DFT results

crystal & symmetry & system & functional & remark & result & experimental value \\
\hline
α-AlF3 & R-3c & - & r2SCAN & - & constant-volume heat capacity at 50 K 6.0 J/(mol K); constant-volume heat capacity at 100 K 24.8 J/(mol K); constant-volume heat capacity at 200 K 56.4 J/(mol K); constant-volume heat capacity at 298 K 73.6 J/(mol K); constant-volume heat capacity at 600 K 91.6 J/(mol K); constant-volume heat capacity at 1000 K 96.8 J/(mol K) & heat capacity 75.1 J/(mol K) (298 K) \\
silicon aluminum boron oxide glass (Si$_{0.58}$Al$_{0.33}$B$_{0.09}$O$_{1.79}$) & - & - & r2SCAN+rVV10 & a learned potential made the glass & phonon entropy at 300 K 1.66 k_B per atom; zero-point energy per atom 103 meV/atom & - \\
Ir-Rh-Al compound Ir$_2$RhAl$_3$ & Cmmm, orthorhombic & biaxially strained by +1% in the (001) plane & PBEsol+DMFT & - & Sommerfeld coefficient 5.790 mJ/(mol K²) & - \\
Co-Cu compound Co$_2$Cu$_5$ & Immm, orthorhombic & - & PBEsol+DMFT & - & Sommerfeld coefficient 76.23 mJ/(mol K²) & - \\
SrCaCu2 & R3m & - & r2SCAN+rVV10 & - & energy above hull (E$_{hull}$) 13 meV/atom; atomisation energy per atom 3.16 eV atom⁻¹; electronic density of states at the Fermi level N(E$_F$) 0.52 per eV per atom; γ$_{band}$ 4.88 mJ/(mol K²); crystal density 3.74 g/cc & - \\
Cu$_2$NiGeS$_4$ & Fmm2, orthorhombic & - & PBEsol+DMFT & - & Sommerfeld coefficient 27.264 mJ/(mol K²) & - \\
sulvanite-type copper niobium selenide (Cu3NbSe4) & - & - & r2SCAN & - & constant-volume heat capacity at 50 K 64.8 J/(mol K); constant-volume heat capacity at 100 K 131.2 J/(mol K); constant-volume heat capacity at 200 K 176.0 J/(mol K); constant-volume heat capacity at 298 K 188.0 J/(mol K); constant-volume heat capacity at 600 K 196.8 J/(mol K); constant-volume heat capacity at 1000 K 198.4 J/(mol K) & - \\
Pd$_5$SnTe (palladium tin telluride) & P4/mmm, tetragonal & - & r2SCAN & - & energy above hull (E$_{hull}$) 38 meV/atom; atomisation energy per atom 4.11 eV atom⁻¹; electronic density of states at the Fermi level N(E$_F$) 0.63 per eV per atom; γ$_{band}$ 10.36 mJ/(mol K²); crystal density 10.45 g/cc; ΔH$_f$ (incl. SOC) -0.385 eV atom⁻¹ & - \\
NbWC$_2$ (niobium tungsten carbide) & Pmm2, orthorhombic & (1,1) superlattice & PBEsol+DMFT & - & Sommerfeld coefficient 6.544 mJ/(mol K²) & - \\
CoNiGaSnGe & P3m1, trigonal & - & r2SCAN, harmonic & - & first phonon band gap edge ratio from r2SCAN (upper/lower, 1 when there is no gap) 1; r2SCAN zero-point vibrational energy 28.8 meV/atom; r2SCAN vibrational entropy at 298 K 175.0 J/(mol K) & - \\
Sc3PtAl3Ge2 & P-62m & - & r2SCAN & - & energy above hull (E$_{hull}$) 0.0 meV/atom; atomisation energy per atom 4.98 eV atom⁻¹; electronic density of states at the Fermi level N(E$_F$) 0.44 per eV per atom; γ$_{band}$ 9.45 mJ/(mol K²); crystal density 5.87 g/cc; ΔH$_f$ (incl. SOC) -0.947 eV atom⁻¹ & - \\
RbCrSe2 & R3m & - & r2SCAN & - & constant-volume heat capacity at 50 K 35.6 J/(mol K); constant-volume heat capacity at 100 K 69.6 J/(mol K); constant-volume heat capacity at 200 K 90.0 J/(mol K); constant-volume heat capacity at 298 K 95.2 J/(mol K); constant-volume heat capacity at 600 K 98.4 J/(mol K); constant-volume heat capacity at 1000 K 99.2 J/(mol K) & - \\
V2Ru3Si & Cmmm & - & r2SCAN & - & energy above hull (E$_{hull}$) 23 meV/atom; atomisation energy per atom 6.00 eV atom⁻¹; electronic density of states at the Fermi level N(E$_F$) 0.53 per eV per atom; γ$_{band}$ 7.50 mJ/(mol K²); crystal density 9.20 g/cc & - \\
Hf-Ni compound Hf$_3$Ni & P4/mmm, tetragonal & - & PBEsol+DMFT & - & Sommerfeld coefficient 8.588 mJ/(mol K²) & - \\
Ti2C & R-3m & - & r2SCAN & - & lowest zone-center optical phonon frequency (negative if imaginary) 265.9 cm-1; orientation-averaged linear thermal expansion coefficient α$_L$(300 K) 4.936 10⁻⁶/K; mean Gruneisen parameter ⟨γ⟩ (300 K) 0.855; isobaric heat capacity C$_p$ at T = 300 K 58.59 J/(mol K); absolute entropy at 298.15 K 53.22 J/(mol K) & - \\
NbC & Amm2 & - & PBEsol+DMFT & - & Sommerfeld coefficient 4.320 mJ/(mol K²) & NbC (Fm-3m): Sommerfeld coefficient 3 mJ/(mol K²) (from the normal state's heat capacity, on a pressed powder) \\
Mg-In compound Mg$_4$In$_3$ & P6$_3$/m, hexagonal & - & r2SCAN & - & energy above hull (E$_{hull}$) 44 meV/atom; atomisation energy per atom 2.09 eV atom⁻¹; electronic density of states at the Fermi level N(E$_F$) 0.42 per eV per atom; γ$_{band}$ 7.00 mJ/(mol K²); crystal density 4.56 g/cc & - \\
LaRh$_6$Si$_3$Sb & P$\bar{6}$m2, hexagonal & - & r2SCAN & - & energy above hull (E$_{hull}$) 76 meV/atom; atomisation energy per atom 5.69 eV atom⁻¹; electronic density of states at the Fermi level N(E$_F$) 0.43 per eV per atom; γ$_{band}$ 11.0 mJ/(mol K²); crystal density 9.20 g/cc; ΔH$_f$ (incl. SOC) -0.855 eV atom⁻¹ & - \\
CsInZr$_6$F$_{26}$ (cesium indium zirconium fluoride) & P3m1, trigonal & - & a learned potential, harmonic, on a structure that the potential relaxed and DFT didn't & - & edge ratio ν$_{high}$/ν$_{low}$ of the lowest-lying vibrational band gap predicted by an ML potential (1 for a gapless spectrum) 1.03; zero-point energy from a machine-learned potential 54.5 meV/atom; S$_{vib}$ (298 K, MLIP) 799 J/(mol K) & - \\
Cu$_{3}$CeLi$_{4}$F$_{12}$ & #204 & - & r2SCAN+U & - & energy above hull (E$_{hull}$) 27 meV/atom; electronic density of states at the Fermi level N(E$_F$) 0.76 per eV per atom; γ$_{band}$ 36.0 mJ/(mol K²); crystal density 4.78 g/cc & - \\
Au-Zn compound Au$_4$Zn$_3$ & R$\bar{3}$m, rhombohedral & - & r2SCAN & - & energy above hull (E$_{hull}$) 42 meV/atom; atomisation energy per atom 2.75 eV atom⁻¹; electronic density of states at the Fermi level N(E$_F$) 0.27 per eV per atom; γ$_{band}$ 4.55 mJ/(mol K²); crystal density 13.87 g/cc; ΔH$_f$ (incl. SOC) -0.168 eV atom⁻¹ & - \\
Ca2P2S6 & P21/c & - & r2SCAN & - & vibrational entropy at 50 K 24 J/(mol K); vibrational entropy at 100 K 83 J/(mol K); vibrational entropy at 200 K 191 J/(mol K); vibrational entropy at 298 K 271 J/(mol K); vibrational entropy at 600 K 430 J/(mol K); vibrational entropy at 1000 K 554 J/(mol K) & - \\
Ta-Ni-Pt compound TaNi$_7$Pt$_4$ & P$\bar{1}$, triclinic & - & r2SCAN & - & energy above hull (E$_{hull}$) 76 meV/atom; atomisation energy per atom 5.49 eV atom⁻¹; electronic density of states at the Fermi level N(E$_F$) 0.84 per eV per atom; γ$_{band}$ 23.9 mJ/(mol K²); crystal density 14.81 g/cc; ΔH$_f$ (incl. SOC) -0.213 eV atom⁻¹ & - \\
SrNi$_{12}$B$_6$ (strontium nickel boride) & R$\bar{3}$m, rhombohedral & - & r2SCAN & - & vibrational entropy at 50 K 17 J/(mol K); vibrational entropy at 100 K 91 J/(mol K); vibrational entropy at 200 K 266 J/(mol K); vibrational entropy at 298 K 408 J/(mol K); vibrational entropy at 600 K 705 J/(mol K); vibrational entropy at 1000 K 939 J/(mol K) & - \\
antiperovskite MgNi$_3$C & - & - & r2SCAN & - & vibrational entropy at 50 K 14.5 J/(mol K); vibrational entropy at 100 K 45.5 J/(mol K); vibrational entropy at 200 K 99.0 J/(mol K); vibrational entropy at 298 K 138.0 J/(mol K); vibrational entropy at 600 K 217.5 J/(mol K); vibrational entropy at 1000 K 279.0 J/(mol K) & - \\
potassium metatitanate (K2TiO3) & Cmcm, orthorhombic & - & r2SCAN & - & vibrational entropy at 50 K 14.4 J/(mol K); vibrational entropy at 100 K 47.4 J/(mol K); vibrational entropy at 200 K 105.6 J/(mol K); vibrational entropy at 298 K 150.6 J/(mol K); vibrational entropy at 600 K 243.6 J/(mol K); vibrational entropy at 1000 K 317.4 J/(mol K) & - \\
La-Cu-Ag compound La$_2$Cu$_2$Ag & P4/mbm, tetragonal & - & r2SCAN & - & energy above hull (E$_{hull}$) 40 meV/atom; atomisation energy per atom 3.89 eV atom⁻¹; electronic density of states at the Fermi level N(E$_F$) 0.73 per eV per atom; γ$_{band}$ 8.65 mJ/(mol K²); crystal density 7.30 g/cc & - \\
Fe(H$_2$PO$_4$)$_2$·2H$_2$O & P2$_1$/c, monoclinic & - & r2SCAN+U+rVV10 & - & vibrational entropy at 50 K 21 J/(mol K); vibrational entropy at 100 K 71 J/(mol K); vibrational entropy at 200 K 174 J/(mol K); vibrational entropy at 298 K 262 J/(mol K); vibrational entropy at 600 K 483 J/(mol K); vibrational entropy at 1000 K 691 J/(mol K) & - \\
Sc5ZrPd4 & P4/mmm & - & r2SCAN & - & energy above hull (E$_{hull}$) 27 meV/atom; atomisation energy per atom 4.94 eV atom⁻¹; electronic density of states at the Fermi level N(E$_F$) 0.70 per eV per atom; γ$_{band}$ 16.5 mJ/(mol K²); crystal density 6.47 g/cc & - \\
amorphous Ga46In35Sn19 oxide & - & - & r2SCAN+rVV10 & a learned potential made the glass & phonon entropy at 300 K 2.45 k_B per atom; zero-point energy per atom 67.0 meV/atom & - \\
stannous iodide (SnI2) & C2/m, monoclinic & - & r2SCAN+rVV10 & - & constant-volume heat capacity at 50 K 53.1 J/(mol K); constant-volume heat capacity at 100 K 68.1 J/(mol K); constant-volume heat capacity at 200 K 72.9 J/(mol K); constant-volume heat capacity at 298 K 74.1 J/(mol K); constant-volume heat capacity at 600 K 74.7 J/(mol K); constant-volume heat capacity at 1000 K 74.7 J/(mol K) & heat capacity 78.5 J/(mol K) (298 K) \\
Ba-Cu-Zn compound Ba$_2$CuZn$_3$ & Fmmm, orthorhombic & - & r2SCAN & - & energy above hull (E$_{hull}$) 49 meV/atom; atomisation energy per atom 2.21 eV atom⁻¹; electronic density of states at the Fermi level N(E$_F$) 0.59 per eV per atom; γ$_{band}$ 8.40 mJ/(mol K²); crystal density 5.41 g/cc & - \\